First-principles data

| Crystal | Space group | System | experiment | Method | Result |
|---|---|---|---|---|---|
| BaPb2F6 | P-3m1 | - | - | PBEsol, harmonic | ratio of the lowest phonon gap's upper edge to its lower (1 if there is no gap) by PBEsol 1.17; zero-point energy by PBEsol 29.8 meV per atom; vibrational entropy at 298 K by PBEsol 324.0 J/(mol K) |
| MgLiBi | F-43m | - | - | PBEsol | lowest optical phonon at the zone centre (negative if imaginary) 126.7 cm⁻¹; mean linear thermal expansion coefficient at 300 K 29.17 10⁻⁶/K; mean Grüneisen parameter at 300 K 1.924; heat capacity at constant pressure at 300 K 71.97 J/(mol K); entropy at 298.15 K 109.50 J/(mol K) |
| CuAu-ordered InGaSb2 | - | - | - | PBEsol | mean linear thermal expansion coefficient at 300 K 6.053 10⁻⁶/K; mean Grüneisen parameter at 300 K 0.670; heat capacity at constant pressure at 300 K 96.40 J/(mol K); entropy at 298.15 K 166.84 J/(mol K) |
| Al2 Cu1 Rh1 | Fm-3m | - | - | PBEsol | lowest optical phonon at the zone centre (negative if imaginary) 136.0 cm⁻¹; mean linear thermal expansion coefficient at 300 K 12.80 10⁻⁶/K; mean Grüneisen parameter at 300 K 2.245; heat capacity at constant pressure at 300 K 94.36 J/(mol K); entropy at 298.15 K 120.00 J/(mol K) |
| AlB2-type hafnium diboride (HfB2) | - | - | linear thermal expansion coefficient = 5.5 10⁻⁶/K (ceramic, mean up to the given temperature), heat capacity = 49.45 J/(mol K) (298 K), standard entropy = 10.2 cal/(mol K) (298 K) | PET-OMAD-S (machine-learned potential) | mean linear thermal expansion coefficient at 300 K 4.858 10⁻⁶/K; mean Grüneisen parameter at 300 K 1.146; heat capacity at constant pressure at 300 K 50.61 J/(mol K); entropy at 298.15 K 45.93 J/(mol K) |
| In1 Pd2 Zr1 | Fm-3m | - | - | PBEsol, harmonic | ratio of the lowest phonon gap's upper edge to its lower (1 if there is no gap) by PBEsol 1; zero-point energy by PBEsol 21.5 meV per atom; vibrational entropy at 298 K by PBEsol 169.2 J/(mol K); harmonic heat capacity at 298 K by PBEsol 96.8 J/(mol K) |
| lutetium tellurate (Lu2TeO6) | P42/mnm | - | - | PBEsol, harmonic | ratio of the lowest phonon gap's upper edge to its lower (1 if there is no gap) by PBEsol 1.05; zero-point energy by PBEsol 64.3 meV per atom; vibrational entropy at 298 K by PBEsol 189.0 J/(mol K) |
| nickel trialuminide (NiAl3) | P-6m2 | - | NiAl3 (orthorhombic, Pnma): standard entropy = 110.7 J/(mol K) (298 K) | PBEsol | entropy at 298.15 K 107.00 J/(mol K) |
| Al3 Co1 Cu1 | P3m1 | - | - | PBEsol | entropy at 298.15 K 122.05 J/(mol K) |
| Sr2ZnN2 | I4/mmm | - | - | PET-OMAD-S (machine-learned potential) | mean linear thermal expansion coefficient at 300 K 12.87 10⁻⁶/K; mean Grüneisen parameter at 300 K 1.373; heat capacity at constant pressure at 300 K 110.35 J/(mol K); entropy at 298.15 K 145.75 J/(mol K) |
| Al | Fm-3m | at 3 GPa | Al (Fm-3m) at ambient pressure: linear thermal expansion coefficient = 23.8 10⁻⁶/K (mean value), heat capacity = 24.3 J/(mol K) (300 K), standard entropy = 28.3 J/(mol K) (298.15 K); Al (fcc, Fm-3m) at ambient pressure: Grüneisen parameter = 2.17 | PET-OMAD-S (machine-learned potential) | mean linear thermal expansion coefficient at 300 K 17.00 10⁻⁶/K; mean Grüneisen parameter at 300 K 1.944; heat capacity at constant pressure at 300 K 23.10 J/(mol K); entropy at 298.15 K 24.86 J/(mol K) |
| Rh4 Si7 Zr4 | I4/mmm | - | - | PBEsol, quasi-harmonic to first order, at constant pressure, with the electrons' part, if any | heat capacity at constant pressure at 300 K by PBEsol 344 J/(mol K) |
| LiLuO2 | Pnma | element: Li | - | r2SCAN, harmonic | ratio of the lowest phonon gap's upper edge to its lower (1 if there is no gap) by r2SCAN 1.05; zero-point energy by r2SCAN 64.1 meV per atom; vibrational entropy at 298 K by r2SCAN 77.6 J/(mol K); mean frequency of Li's vibrations by r2SCAN 422 cm⁻¹; mean force constant of Li by r2SCAN 81 N/m; root-mean-square displacement of Li along one axis at 0 K by r2SCAN 0.0821 Å |
| LiH | Fm-3m | at 10 GPa | LiH (Fm-3m) at ambient pressure: linear thermal expansion coefficient = 36.5 10⁻⁶/K (300 K, quoted in Table 2), heat capacity = 27.9 J/(mol K) (298.15 K); LiH (cubic, Fm-3m) at ambient pressure: standard entropy = 20 J/(mol K) | PBEsol | mean linear thermal expansion coefficient at 300 K 12.49 10⁻⁶/K; mean Grüneisen parameter at 300 K 0.915; heat capacity at constant pressure at 300 K 22.42 J/(mol K); entropy at 298.15 K 13.384 J/(mol K) |
| spinel LiV2O4 | - | j: 0.32, double counting: following, kelvin: 600 | LiV2O4 (spinel, Fd-3m): Sommerfeld coefficient = 420 mJ/(mol K²) | PBEsol+DMFT at 600 K with J = 0.32 eV, paramagnetic | paramagnet's gap by DMFT 0.0 eV; mass enhancement by DMFT 3.3; electronic heat capacity coefficient γ by DMFT, per formula unit 124.6 mJ/(mol K²); paramagnet's largest lasting local moment along one axis by DMFT 1.0 μB; largest instantaneous local moment along one axis by DMFT 1.65 μB |
| Sr2MnSi2O7 | P-421m | - | - | r2SCAN, quasi-harmonic to first order, at constant pressure, with the electrons' part, if any | heat capacity at constant pressure at 300 K by r2SCAN 217 J/(mol K) |
| Au2 Pr1 Si2 | I4/mmm | - | - | PBEsol, harmonic | vibrational entropy at 298 K by PBEsol 186.0 J/(mol K); lowest phonon among the waves that double the cell (negative if imaginary) by PBEsol 53 cm⁻¹; highest phonon at Γ without the LO shift by PBEsol 433 cm⁻¹; mean phonon frequency by PBEsol 165 cm⁻¹; zero-point energy by PBEsol 30.8 meV per atom; ratio of the lowest phonon gap's upper edge to its lower (1 if there is no gap) by PBEsol 1.66 |
| Ag4 Yb1 | I4/m | - | - | PBEsol, quasi-harmonic to first order, at constant pressure, with the electrons' part, if any | heat capacity at constant pressure at 300 K by PBEsol 131.0 J/(mol K) |
| sodium orthovanadate (Na3VO4) | Pnma | - | Na3VO4 (phase not stated): standard entropy = 190.1 J/(mol K) (hexagonal) | a learned potential, harmonic, on a structure that the potential relaxed and DFT didn't | zero-point energy by a learned potential 60.8 meV per atom; vibrational entropy at 298 K by a learned potential 188.0 J/(mol K) |
| Ru1 Sb1 Tc1 Ti1 | F-43m | element: Sb | - | a learned potential, harmonic, on a structure that the potential relaxed and DFT didn't | ratio of the lowest phonon gap's upper edge to its lower (1 if there is no gap) by a learned potential 1; zero-point energy by a learned potential 37.4 meV per atom; vibrational entropy at 298 K by a learned potential 111.2 J/(mol K); mean frequency of Sb's vibrations by a learned potential 175 cm⁻¹; root-mean-square displacement of Sb along one axis at 298 K by a learned potential 0.054 Å |
| Cu1 Na1 S1 | P63/mmc | - | - | PBEsol, harmonic | ratio of the lowest phonon gap's upper edge to its lower (1 if there is no gap) by PBEsol 1.16; zero-point energy by PBEsol 32.3 meV per atom; vibrational entropy at 298 K by PBEsol 99.9 J/(mol K); harmonic heat capacity at 298 K by PBEsol 69.9 J/(mol K) |
| Ca1 H6 Ta1 W1 | I4mm | element: H | - | PET-MAD, harmonic (on a structure that the potential relaxed and DFT didn't) | ratio of the lowest phonon gap's upper edge to its lower (1 if there is no gap) by a learned potential 3.61; zero-point energy by a learned potential 159.3 meV per atom; vibrational entropy at 298 K by a learned potential 108.0 J/(mol K); harmonic heat capacity at 298 K by a learned potential 87.3 J/(mol K); mean frequency of H's vibrations by a learned potential 1205 cm⁻¹; root-mean-square displacement of H along one axis at 298 K by a learned potential 0.129 Å |
| ThCr2Si2-type SrCo2P2 | - | double counting: fixed, kelvin: 600 | SrCo2P2 (I4/mmm): Sommerfeld coefficient = 40 mJ/(mol K²) (roughly, from the specific heat) | PBEsol+DMFT at 600 K with a fixed double counting, paramagnetic | paramagnet's gap by DMFT 0.0 eV; mass enhancement by DMFT 1.4; electronic heat capacity coefficient γ by DMFT, per formula unit 21.5 mJ/(mol K²); paramagnet's largest lasting local moment along one axis by DMFT 0.3 μB; largest instantaneous local moment along one axis by DMFT 1.40 μB |
| Au1 Mg1 Sb1 | F-43m | - | - | PBEsol | mean linear thermal expansion coefficient at 300 K 14.09 10⁻⁶/K; mean Grüneisen parameter at 300 K 1.894; heat capacity at constant pressure at 300 K 73.92 J/(mol K); entropy at 298.15 K 118.83 J/(mol K) |
| KCaBiF6 | P-6 | - | - | self-consistent phonons (a learned potential corrected by PBEsol, on DFT's structure as the potential relaxed it when warm) | temperature from which it is stable by SCPH in a potential corrected to PBEsol 0.0 K; static frequency of the softest mode that doubles the cell at 300 K by SCPH in a potential corrected to PBEsol 30 cm⁻¹; static frequency of the lowest optical mode at Γ at 300 K by SCPH in a potential corrected to PBEsol 34 cm⁻¹; static frequency of the lowest optical mode at Γ, if it's polar, at 300 K by SCPH in a potential corrected to PBEsol 34 cm⁻¹; lowest static frequency in the superlattice at 300 K by SCPH in a potential corrected to PBEsol 30 cm⁻¹; vibrational entropy at 300 K by SCPH in a potential corrected to PBEsol 252.9 J/(mol K) |
| antiperovskite Sr3SnO | - | - | - | PBEsol | mean linear thermal expansion coefficient at 300 K 15.21 10⁻⁶/K; mean Grüneisen parameter at 300 K 1.496; heat capacity at constant pressure at 300 K 121.10 J/(mol K); entropy at 298.15 K 194.95 J/(mol K) |
| Ga1 N3 Sc1 Y1 | P3m1 | - | - | PET-OMAD-S (machine-learned potential) | entropy at 298.15 K 119.22 J/(mol K) |
| Li3BO3 | R3m | - | - | PBEsol, harmonic, at constant volume | harmonic heat capacity at 298 K by PBEsol 113.4 J/(mol K) |
| YScNi2Bi2 | P-4m2 | - | - | PET-OMAD-S (machine-learned potential) | mean linear thermal expansion coefficient at 300 K 11.93 10⁻⁶/K; mean Grüneisen parameter at 300 K 1.651; heat capacity at constant pressure at 300 K 145.56 J/(mol K); entropy at 298.15 K 216.72 J/(mol K) |
| rock-salt yttrium nitride (YN) | Fm-3m | - | heat capacity = 39.3 J/(mol K) (298 K), standard entropy = 37.7 J/(mol K) (298 K) | PET-OMAD-S (machine-learned potential) | mean linear thermal expansion coefficient at 300 K 9.206 10⁻⁶/K; mean Grüneisen parameter at 300 K 1.826; heat capacity at constant pressure at 300 K 42.16 J/(mol K); entropy at 298.15 K 42.86 J/(mol K) |
| α-AgGaO2 | R-3m | - | - | r2SCAN, harmonic, at constant volume | harmonic heat capacity at 298 K by r2SCAN 79.2 J/(mol K) |
| pyrite-type osmium disulfide (OsS2) | Pa-3 | - | heat capacity = 14.861 cal/(mol K) (298 K), standard entropy = 54.392 J/(mol K) (298 K) | PBEsol | lowest optical phonon at the zone centre (negative if imaginary) 142.2 cm⁻¹; mean linear thermal expansion coefficient at 300 K 5.388 10⁻⁶/K; mean Grüneisen parameter at 300 K 1.532; heat capacity at constant pressure at 300 K 62.55 J/(mol K); entropy at 298.15 K 60.30 J/(mol K) |